Q: What does r²SCAN+D4 give for YOI in C2/m?
A: The cell volume per atom is 26 Å³ per atom.

Task: estimate the HSE06 result for Nb2Cu3Cs3Te8 in C2/c.
Answer: calculated E_gap 1.7 eV

Q: What does r2SCAN give for Be2Ni4CrV in P4/mmm?
A: The ΔHf is -0.3 eV atom⁻¹.

Q: What does PET-OMAD-S (machine-learned potential) give for Na4I3Cl in Pm-3m?
A: The Voigt–Reuss–Hill shear modulus is 9.75 GPa, the Young's modulus (Voigt–Reuss–Hill average) is 24.71 GPa, the Γ-point frequency of the computational cell's topmost phonon branch is 151.4 cm⁻¹, the polycrystalline Poisson's ratio ν (Hill average) is 0.267, the aggregate compressional wave velocity VP is 2.983 km/s and the shear sound speed (polycrystalline) is 1.682 km/s.

Q: What does MACE-MPA-0 (machine-learned potential) give for CuCo2Nb in P4/mmm?
A: The softest optical mode frequency at q = 0 (negative if unstable) is 157.3 cm⁻¹.

Q: What does PBEsol give for delafossite CuInO2 in R-3m (at 3 GPa)?
A: The lattice parameter along the a axis is 3.276 angstrom, the c-axis lattice parameter is 17.28 angstrom, the crystallographic density Dx is 6.527 g cm⁻³, the average nearest-neighbor distance ⟨dNN⟩ is 1.904 angstrom, the d_min(Cu–first shell) is 1.816 angstrom and the maximum first-shell bond length around copper is 1.816 angstrom.
As measured, CuInO2 (R-3m) at ambient pressure has a = 3.292, c = 17.388 Å (diffraction).

Task: estimate the PBE result for Al3Pt5 in Cmmm.
Answer: magnetic moment 0.0 μ_B/atom

Q: What does r2SCAN give for gamma-disodium molybdate?
A: The crystallographic density Dx is 3.27 g cm⁻³, the formation energy with respect to competing phases is 37 meV per atom and the E_coh per atom is 4.94 eV atom⁻¹.
As measured, Na2MoO4 (Fd-3m) has a density of 3.5 g/cm³.